DFT results

fluorite-type lanthanum dihydride (LaH2) by LDA → lowest optical-branch frequency at the BZ center (negative for an imaginary mode) 858.1 cm⁻¹, isotropically averaged linear thermal expansion coefficient (TEC) at 300 K 4.684 ppm/K, overall Grueneisen parameter (T = 300 K) 0.680, Cp (300 K) 37.56 J/(mol K), S_298.15 47.34 J/(mol K) [lab value: linear thermal expansion coefficient 10.6 10⁻⁶/K (300 to 923 K), standard entropy 51.7 J/(mol K) (cubic, 298 K)]
Ni3O2 (R-3m) by PBEsol → lowest optical-branch frequency at the BZ center (negative for an imaginary mode) 178.4 cm⁻¹, isotropically averaged linear thermal expansion coefficient (TEC) at 300 K 9.035 ppm/K, overall Grueneisen parameter (T = 300 K) 0.872, Cp (300 K) 102.35 J/(mol K), S_298.15 123.85 J/(mol K)
Heusler AlHfPd<sub>2</sub>, at 16 GPa by PBEsol → lowest optical-branch frequency at the BZ center (negative for an imaginary mode) 108.7 cm⁻¹, isotropically averaged linear thermal expansion coefficient (TEC) at 300 K 7.016 ppm/K, overall Grueneisen parameter (T = 300 K) 1.923, Cp (300 K) 96.56 J/(mol K), S_298.15 148.80 J/(mol K) [lab value: AlHfPd2 (cubic Heusler, Fm-3m) at ambient pressure: linear thermal expansion coefficient 14 10⁻⁶/K (293 to 723 K, high-temperature powder x-ray diffraction)]
CuPt (P-6m2) by PBEsol → lowest optical-branch frequency at the BZ center (negative for an imaginary mode) 94.44 cm⁻¹, isotropically averaged linear thermal expansion coefficient (TEC) at 300 K 10.40 ppm/K, linear thermal expansion coefficient perpendicular to the c axis at 300 K 8.794 ppm/K, CTE ∥ c at 300 K 13.62 ppm/K, overall Grueneisen parameter (T = 300 K) 2.359, Cp (300 K) 49.52 J/(mol K)
rhombohedral aluminum carbide (Al4C3), at 5 GPa by PET-OMAD-S (machine-learned potential) → lowest optical-branch frequency at the BZ center (negative for an imaginary mode) 155.5 cm⁻¹, isotropically averaged linear thermal expansion coefficient (TEC) at 300 K 4.806 ppm/K, linear thermal expansion coefficient perpendicular to the c axis at 300 K 4.582 ppm/K, CTE ∥ c at 300 K 5.255 ppm/K, overall Grueneisen parameter (T = 300 K) 1.056, Cp (300 K) 115.36 J/(mol K) [lab value: Al4C3 (R-3m) at ambient pressure: heat capacity 27.91 cal/(mol K) (298 K)]
ε-cobalt monosilicide (CoSi), at 4.5 GPa by PBEsol → lowest optical-branch frequency at the BZ center (negative for an imaginary mode) 213.7 cm⁻¹, isotropically averaged linear thermal expansion coefficient (TEC) at 300 K 7.468 ppm/K, overall Grueneisen parameter (T = 300 K) 1.768, Cp (300 K) 42.16 J/(mol K), S_298.15 38.82 J/(mol K) [lab value: CoSi (P213) at ambient pressure: linear thermal expansion coefficient 10.4 10⁻⁶/K (300 K, dilatometry), heat capacity 10.6 cal/(mol K) (293 K), standard entropy 10.3 cal/(mol K) (single crystal, 298 K)]
AgAl3 (I4/mmm) by PBEsol → lowest optical-branch frequency at the BZ center (negative for an imaginary mode) 108.3 cm⁻¹, isotropically averaged linear thermal expansion coefficient (TEC) at 300 K 21.60 ppm/K, linear thermal expansion coefficient perpendicular to the c axis at 300 K 22.74 ppm/K, CTE ∥ c at 300 K 19.31 ppm/K, overall Grueneisen parameter (T = 300 K) 2.492, Cp (300 K) 98.84 J/(mol K)
Heusler ScPd2Al (Fm-3m) by PET-OMAD-S (machine-learned potential) → lowest optical-branch frequency at the BZ center (negative for an imaginary mode) 95.64 cm⁻¹, isotropically averaged linear thermal expansion coefficient (TEC) at 300 K 14.19 ppm/K, overall Grueneisen parameter (T = 300 K) 2.272, Cp (300 K) 96.68 J/(mol K), S_298.15 141.96 J/(mol K)
GaAlP2 (P3m1) by PET-OMAD-S (machine-learned potential) → lowest optical-branch frequency at the BZ center (negative for an imaginary mode) 82.07 cm⁻¹, isotropically averaged linear thermal expansion coefficient (TEC) at 300 K 4.168 ppm/K, linear thermal expansion coefficient perpendicular to the c axis at 300 K 5.322 ppm/K, CTE ∥ c at 300 K 1.860 ppm/K, overall Grueneisen parameter (T = 300 K) 0.571, Cp (300 K) 85.60 J/(mol K)
CaP<sub>2</sub>Rh<sub>2</sub> (I4/mmm) by PET-OMAD-S (machine-learned potential) → lowest optical-branch frequency at the BZ center (negative for an imaginary mode) 110.5 cm⁻¹, isotropically averaged linear thermal expansion coefficient (TEC) at 300 K 11.63 ppm/K, overall Grueneisen parameter (T = 300 K) 1.992, Cp (300 K) 115.10 J/(mol K), S_298.15 136.10 J/(mol K)
LaNi<sub>2</sub>Si<sub>2</sub> (I4/mmm) by PET-OMAD-S (machine-learned potential) → lowest optical-branch frequency at the BZ center (negative for an imaginary mode) 118.1 cm⁻¹, isotropically averaged linear thermal expansion coefficient (TEC) at 300 K 12.10 ppm/K, overall Grueneisen parameter (T = 300 K) 1.782, Cp (300 K) 116.10 J/(mol K), S_298.15 150.70 J/(mol K)
Al<sub>2</sub>GaN<sub>3</sub> (I-4m2) by PBEsol → lowest optical-branch frequency at the BZ center (negative for an imaginary mode) 210.6 cm⁻¹, isotropically averaged linear thermal expansion coefficient (TEC) at 300 K 3.342 ppm/K, overall Grueneisen parameter (T = 300 K) 0.797, Cp (300 K) 96.84 J/(mol K), S_298.15 74.10 J/(mol K)
akimotoite (magnesium metasilicate) (MgSiO3) (R-3) by PBEsol → lowest optical-branch frequency at the BZ center (negative for an imaginary mode) 282.5 cm⁻¹, isotropically averaged linear thermal expansion coefficient (TEC) at 300 K 6.561 ppm/K, linear thermal expansion coefficient perpendicular to the c axis at 300 K 5.617 ppm/K, CTE ∥ c at 300 K 8.448 ppm/K, overall Grueneisen parameter (T = 300 K) 1.308, Cp (300 K) 80.50 J/(mol K) [lab value: linear thermal expansion coefficient 8.13 10⁻⁶/K (298 to 876 K, X-ray cell volumes), linear thermal expansion coefficient 10 10⁻⁶/K (ilmenite, along c, 298 to 876 K), heat capacity 77 J/(mol K) (300 K, smoothed fit to three published calorimetric data sets); MgSiO3 (Pbca): Grüneisen parameter 1.05 (single crystal, 295 K)]
silver indium telluride chalcopyrite (AgInTe2) by PET-OMAD-S (machine-learned potential) → lowest optical-branch frequency at the BZ center (negative for an imaginary mode) 32.53 cm⁻¹, isotropically averaged linear thermal expansion coefficient (TEC) at 300 K 11.06 ppm/K, overall Grueneisen parameter (T = 300 K) 1.088, Cp (300 K) 98.32 J/(mol K), S_298.15 188.36 J/(mol K) [lab value: linear thermal expansion coefficient 4.3 10⁻⁶/K (chalcopyrite, polycrystal)]
CuAu-ordered GaP<sub>0.5</sub>As<sub>0.5</sub> (P-4m2) by PET-OMAD-S (machine-learned potential) → lowest optical-branch frequency at the BZ center (negative for an imaginary mode) 83.08 cm⁻¹, isotropically averaged linear thermal expansion coefficient (TEC) at 300 K 4.681 ppm/K, linear thermal expansion coefficient perpendicular to the c axis at 300 K 8.107 ppm/K, CTE ∥ c at 300 K -2.171 ppm/K, overall Grueneisen parameter (T = 300 K) 0.568, Cp (300 K) 45.46 J/(mol K) [lab value: GaP0.5As0.5 (alloy, F-43m): linear thermal expansion coefficient 5.91 10⁻⁶/K (lattice constant measurements)]
NbNiRuSi<sub>2</sub> (I-4m2) by PET-OMAD-S (machine-learned potential) → lowest optical-branch frequency at the BZ center (negative for an imaginary mode) 112.1 cm⁻¹, isotropically averaged linear thermal expansion coefficient (TEC) at 300 K 8.365 ppm/K, overall Grueneisen parameter (T = 300 K) 1.936, Cp (300 K) 109.95 J/(mol K), S_298.15 137.05 J/(mol K)
hcp ruthenium (Ru) (P6<sub>3</sub>/mmc), at 4.5 GPa by PET-OMAD-S (machine-learned potential) → lowest optical-branch frequency at the BZ center (negative for an imaginary mode) 211.4 cm⁻¹, isotropically averaged linear thermal expansion coefficient (TEC) at 300 K 5.536 ppm/K, linear thermal expansion coefficient perpendicular to the c axis at 300 K 3.958 ppm/K, CTE ∥ c at 300 K 8.691 ppm/K, overall Grueneisen parameter (T = 300 K) 1.976, Cp (300 K) 23.07 J/(mol K) [lab value: Ru (P63/mmc) at ambient pressure: linear thermal expansion coefficient 6.4 10⁻⁶/K (298 K), heat capacity 23.7 J/(mol K) (273 to 373 K, mean over the range); Ru (hcp, P63/mmc) at ambient pressure: linear thermal expansion coefficient 6.7 10⁻⁶/K (in the basal plane, 300 K); Ru (hexagonal, P63/mmc) at ambient pressure: linear thermal expansion coefficient 8.8 10⁻⁶/K (along c, 323 K)]
AuIn2 (Fm-3m) by PET-OMAD-S (machine-learned potential) → lowest optical-branch frequency at the BZ center (negative for an imaginary mode) 115.2 cm⁻¹, isotropically averaged linear thermal expansion coefficient (TEC) at 300 K 20.75 ppm/K, overall Grueneisen parameter (T = 300 K) 2.414, Cp (300 K) 76.71 J/(mol K), S_298.15 143.43 J/(mol K)
Ta2Be (I4/mcm) by PET-OMAD-S (machine-learned potential) → lowest optical-branch frequency at the BZ center (negative for an imaginary mode) 89.18 cm⁻¹, isotropically averaged linear thermal expansion coefficient (TEC) at 300 K 7.700 ppm/K, overall Grueneisen parameter (T = 300 K) 1.629, Cp (300 K) 64.50 J/(mol K), S_298.15 86.07 J/(mol K)
A15 PtV<sub>3</sub> (Pm-3n) by PET-OMAD-S (machine-learned potential) → lowest optical-branch frequency at the BZ center (negative for an imaginary mode) 111.3 cm⁻¹, isotropically averaged linear thermal expansion coefficient (TEC) at 300 K 7.525 ppm/K, overall Grueneisen parameter (T = 300 K) 1.748, Cp (300 K) 93.36 J/(mol K), S_298.15 115.52 J/(mol K)
Al<sub>2</sub>InN<sub>3</sub> (P3m1) by PBEsol → lowest optical-branch frequency at the BZ center (negative for an imaginary mode) 105.2 cm⁻¹, isotropically averaged linear thermal expansion coefficient (TEC) at 300 K 3.450 ppm/K, linear thermal expansion coefficient perpendicular to the c axis at 300 K 3.857 ppm/K, CTE ∥ c at 300 K 2.636 ppm/K, overall Grueneisen parameter (T = 300 K) 0.763, Cp (300 K) 102.48 J/(mol K)
ZrCO4 (I41/amd) by LDA → lowest optical-branch frequency at the BZ center (negative for an imaginary mode) 112.4 cm⁻¹, isotropically averaged linear thermal expansion coefficient (TEC) at 300 K 3.822 ppm/K, linear thermal expansion coefficient perpendicular to the c axis at 300 K 4.513 ppm/K, CTE ∥ c at 300 K 2.440 ppm/K, overall Grueneisen parameter (T = 300 K) 0.969, Cp (300 K) 88.86 J/(mol K)
CaCN<sub>2</sub> (calcium cyanamide) (R-3m) by PET-OMAD-S (machine-learned potential) → lowest optical-branch frequency at the BZ center (negative for an imaginary mode) 245.0 cm⁻¹, isotropically averaged linear thermal expansion coefficient (TEC) at 300 K 8.443 ppm/K, linear thermal expansion coefficient perpendicular to the c axis at 300 K 9.238 ppm/K, CTE ∥ c at 300 K 6.854 ppm/K, overall Grueneisen parameter (T = 300 K) 0.836, Cp (300 K) 69.36 J/(mol K) [lab value: heat capacity 83.24 J/(mol K) (298.15 K)]
WC-type VN (P-6m2) by PBEsol → lowest optical-branch frequency at the BZ center (negative for an imaginary mode) 578.5 cm⁻¹, isotropically averaged linear thermal expansion coefficient (TEC) at 300 K 4.451 ppm/K, linear thermal expansion coefficient perpendicular to the c axis at 300 K 4.887 ppm/K, CTE ∥ c at 300 K 3.581 ppm/K, overall Grueneisen parameter (T = 300 K) 1.486, Cp (300 K) 32.74 J/(mol K) [lab value: VN (Fm-3m): linear thermal expansion coefficient 9.2 10⁻⁶/K (293 to 1373 K), heat capacity 9.08 cal/(mol K) (298.15 K, low-temperature calorimetry); VN (fcc, Fm-3m): linear thermal expansion coefficient 8.1 10⁻⁶/K]